Within DFT (r2SCAN), orthorhombic Co2Ge3Sc3 (space group Cmcm, no. 63) is found to have a cell volume per atom of 16.5 A^3/atom. Experiment gives it a volume of 16.76 Å³/atom (diffraction).

Within DFT (r2SCAN), orthorhombic GeSi2Sn (space group Pmm2, no. 25) (+3% biaxial strain in the (001) plane) is found to have a cell volume per atom of 24.9 A^3/atom.